According to DFT-r2SCAN, Ba3SnSe4Cl2 in Cmc21 has a volume of 35.5 Å³/atom.
According to DFT-r2SCAN, Fe2Ru3Al in P4/mmm has a volume of 13.1 Å³/atom.
According to r2SCAN-L, RuCuAl6 in Fm-3m has a volume of 14.2 Å³/atom.
At the optPBE-vdW level, Hf2Zr2Se3S2Te3 in Pm shows a volume of 28.3 Å³/atom.
According to BEEF-vdW, Ti2ZrMoC4 in Pmmm has a volume of 10.9 Å³/atom.
According to DFT-r2SCAN, Ba2V2Te2O11 in P21/m has a volume of 16.3 Å³/atom. Measurements on Ba2V2Te2O11 (P21/m) find a volume of 16.18 Å³/atom (293 K, diffraction).
According to DFT-r2SCAN, CoPd3 in R-3m has a volume of 14.1 Å³/atom.
At the r2SCAN+rVV10 level, CaCd2Sb2 in P-3m1 shows a volume of 28.4 Å³/atom. In experiments on it, the volume is 28.44 Å³/atom (diffraction).
According to DFT-r2SCAN, Ni2AgSn2 in P3m1 has a volume of 16.9 Å³/atom.
According to DFT-PBE, olivine-type Mg2GeSe4 has a volume of 24.7 Å³/atom.
According to DFT-r2SCAN, Sc2S3 in Fddd (+0.8% uniaxial strain along [001]) has a volume of 21.4 Å³/atom.
At the DFT-PBEsol level, YGe3 in Cmcm shows a volume of 20.0 Å³/atom.
At the DFT-r2SCAN level, Sr2Ni12P7 in P-6 shows a volume of 12.7 Å³/atom.
At the DFT-r2SCAN level, NbNi in R-3m shows a volume of 14.0 Å³/atom.
According to r2SCAN+U, CoTeO3 in Pnma has a volume of 12.2 Å³/atom.
According to HSEsol, InGa2Al3Sb6 in P3m1 (at 2 GPa) has a volume of 28.4 Å³/atom.
According to DFT-PBEsol, marcasite-type OsAs2 has a volume of 16.8 Å³/atom. Experimentally, it has a volume of 16.82 Å³/atom (diffraction).
According to DFT-HSE06, AlInGa4P2As4 in C222 has a volume of 22.9 Å³/atom.
At the DFT-r2SCAN level, Na3ThF7 in Cm shows a volume of 15.6 Å³/atom.
At the rev-vdW-DF2 level, ZnIn2SnAs4 in I-42m shows a volume of 27.4 Å³/atom.
According to DFT-r2SCAN, SrInSn3 in Pnma has a volume of 30.3 Å³/atom.
According to r2SCAN+D3(BJ)-ATM, InVO4 in I41/a has a volume of 10.9 Å³/atom. Measurements on InVO4 (Cmcm) find a volume of 13.53 Å³/atom (diffraction).
According to vdW-DF2, Mg2LaYSc2Pt4 in C222 has a volume of 23.0 Å³/atom.
At the r2SCAN+rVV10 level, InAlO2 in R-3m shows a volume of 11.6 Å³/atom.
At the DFT-r2SCAN level, La2Pt3Zn4Ga in P-4m2 shows a volume of 19.3 Å³/atom.
According to DFT-r2SCAN, Sc2AlN3 in Imm2 has a volume of 11.1 Å³/atom.
According to DFT-PBEsol, VIr in Cmcm has a volume of 13.5 Å³/atom. In experiments on VIr (P4/mmm), the volume is 14.00 Å³/atom (diffraction).
According to DFT-r2SCAN, Zr4AlSi in I422 has a volume of 20.2 Å³/atom.
At the rev-vdW-DF2 level, WSeS in C2/m (C2/m order with 55% unlike pairs) shows a volume of 19.3 Å³/atom.
At the WC level, TaTi2Si2C5 in P3m1 shows a volume of 12.2 Å³/atom.
According to r2SCAN+rVV10, TlIn5I6 in C2/m has a volume of 41.0 Å³/atom.
At the DFT-PBEsol level, CaAg2Si2 in I4/mmm (-1.2% biaxial strain in the (100) plane) shows a volume of 18.2 Å³/atom.